Computed values

[DFT (r2SCAN)] calcium cobalt rhodium arsenide (CaCo3Rh3As4) [P-6m2, no. 187]: magnetization M = 0.00 μ_B/atom
[r2SCAN+rVV10] Hf2Bi intermetallic [I4/mmm, no. 139]: magnetization M = 0.00 μ_B/atom
[r2SCAN+U] Li6MnO4 [Pnma]: magnetization M = 0.00 μ_B/atom
[DFT (r2SCAN)] G-phase Ta6Fe16Si7: magnetization M = 0.00 μ_B/atom
[r2SCAN+U] sodium calcium vanadium oxide (Na2CaV4O12) [P4/nbm, no. 125]: magnetization M = 0.00 μ_B/atom
[r2SCAN+rVV10] thallium plutonium selenide (Tl4PuSe4) [C2/m, no. 12]: magnetization M = 0.44 μ_B/atom
[vdW-DF-C09] RhCo3Ni2 intermetallic [P3m1, no. 156], (11-20) slab, 3.8 Å thin film: magnetization M = 1.26 μ_B/atom
[DFT (r2SCAN)] Hf6FeGa2 intermetallic [P-62m, no. 189]: magnetization M = 0.00 μ_B/atom
[r2SCAN+rVV10] calcium cerium iodide (CaCe2I6) [C2/m, no. 12]: magnetization M = 0.00 μ_B/atom
[DFT (r2SCAN)] orthorhombic CaTiO3 [Pnma]: magnetization M = 0.00 μ_B/atom
[DFT (r2SCAN)] molybdenum chromium boride (Mo3Cr3B4) [Amm2, no. 38]: magnetization M = 0.00 μ_B/atom
[r2SCAN+rVV10] Cu1 O3 Se1 [C2/m, no. 12]: magnetization M = 0.00 μ_B/atom; vs measured: Cu1 O3 Se1 (Pnma): saturation moment per atom = 0.14 μB (powder, magnetometry)
[DFT (r2SCAN)] ZrTiTa2 [F-43m]: magnetization M = 0.35 μ_B/atom
[HSEsol] BaZnOSe [Cmcm]: magnetization M = 0.00 μ_B/atom
[rVV10] CrF4 [P21/c]: magnetization M = 0.40 μ_B/atom
[DFT (r2SCAN)] RbZnCrF6 [P312]: magnetization M = 0.33 μ_B/atom
[hybrid DFT (HSE06)] ScCoPdIn intermetallic [F-43m, no. 216]: magnetization M = 0.34 μ_B/atom
[r2SCAN+rVV10] BaSi2O5 [Pnma]: magnetization M = 0.00 μ_B/atom
[DFT (PBEsol)] ScNb2GeC [Cmcm]: magnetization M = 0.00 μ_B/atom
[r2SCAN+U] neodymium copper oxide (Nd2Cu3O6) [C2/m, no. 12] (remark: 4f moments left out): magnetization M = 0.00 μ_B/atom
[DFT (r2SCAN)] MnCoNiSn intermetallic [P4/nmm, no. 129]: magnetization M = 1.33 μ_B/atom; vs measured: MnCoNiSn (F-43m): saturation moment per atom = 1.2 μB (5 K, magnetisation isotherm to 50 kOe)
[DFT (r2SCAN)] B20 RuGe [P213]: magnetization M = 0.00 μ_B/atom
[DFT (PBEsol)] LaFe4Al8 [I4/mmm], spins ferromagnetic: magnetization M = 0.44 μ_B/atom
[DFT (r2SCAN)] VCrPd6 [P4/mmm]: magnetization M = 0.00 μ_B/atom